Computed values

Task: estimate the DFT (LDA) result for NaTlO2 in R-3m.
Answer: volume per atom 12.9 Å³/atom

Q: What does DFT (r2SCAN) give for CaBi2 in Cmcm?
A: The formation energy per atom is -0.62 eV atom⁻¹.

Task: estimate the DFT (PBE) result for PrPdSn in Pnma (remark: 4f moments left out).
Answer: magnetization M 0.00 Bohr magnetons per atom

Task: estimate the DFT (PBE) result for CeNiAl4 in Cmcm.
Answer: volumetric mass density 4.79 g/cm3, E_hull (compound itself excluded from the hull) -16 meV per atom, E_coh per atom 4.35 eV atom⁻¹ and DOS at EF 0.80 per eV per atom

Q: What does DFT (r2SCAN) give for TlBiCl4 in P2/c?
A: The high-frequency dielectric constant is 3.91.

Task: estimate the DD-r2SCANH with spin-orbit coupling result for RbBiO2 in C2/c.
Answer: computed band gap Eg 4.22 eV

Task: estimate the DFT (r2SCAN) result for AcBO3 in P2_1/m (temperature: 300).
Answer: maximum directional lattice thermal conductivity at 300 K from the Boltzmann transport equation with r2SCAN 4.17 W/mK, r2SCAN BTE phonon thermal conductivity κph in the direction of poorest heat conduction at 300 K 2.52 W/mK, ratio of maximum to minimum directional lattice thermal conductivity at 300 K from the Boltzmann transport equation with the r2SCAN functional 1.66, r2SCAN-BTE orientationally averaged lattice thermal conductivity at 300 K in the isotopically pure limit 3.40 W/mK, mean relative phonon linewidth at 300 K (r2SCAN) 3.8 % and MFP below which phonons contribute 50% of κ_lat at 300 K (r²SCAN, BTE) 23.5 nm

Task: estimate the DFT (PBE) result for BiOF (bismuth oxyfluoride) in I4mm.
Answer: magnetization M 0.00 Bohr magnetons per atom

Q: What does PBE+D3(BJ) give for a sheet of BiSbSeTe2 in C2/m (1 layer)?
A: The cleaving energy is 0.44 J m-2.

Task: estimate the DFT (r2SCAN) result for LaNi2P2 in I4/mmm (no spin).
Answer: volumetric mass density 6.60 g/cm3, E_coh per atom 5.06 eV atom⁻¹ and DOS at EF 0.609 per eV per atom

Q: What does DFT (PBEsol) give for BaCd in R-3m?
A: The C33 is 51.49 GPa, the C44 is 12.91 GPa, the ν_VRH is 0.247, the polycrystalline longitudinal sound velocity is 2.743 km/s, the transverse sound velocity vt of the polycrystalline aggregate is 1.591 km/s and the Debye temperature derived from elastic moduli is 159.6 K.

Q: What does DFT (PBEsol) give for Mg2Cd in Cmcm?
A: The B0 is 46 GPa.

Task: estimate the r2SCAN+rVV10 result for Bi3O4Cl in P4/mmm.
Answer: volume per atom 17.2 Å³/atom
As measured, Bi3O4Cl (C2/c) has a volume of 18.66 Å³/atom (293 K, diffraction).

Task: estimate the DFT (r2SCAN) result for ScW3N6 in P6_3/mcm.
Answer: volumetric mass density 9.47 g/cm3, E_coh per atom 6.36 eV atom⁻¹ and DOS at EF 0.46 per eV per atom

Q: What does r2SCAN+rVV10 give for RaSeS in P4/mmm?
A: The magnetization M is 0.00 Bohr magnetons per atom.

Q: What does DFT (PBEsol) give for CaCo2Ge2 in I4/mmm?
A: The DOS within ~0.2 eV of EF is 0.457 states/eV per atom, the isotropic shear modulus μ (Hill approximation) is 67.09 GPa, the Young's modulus (Voigt–Reuss–Hill average) is 166.9 GPa, the C11 is 197.9 GPa, the C12 is 71.89 GPa and the C13 is 69.91 GPa.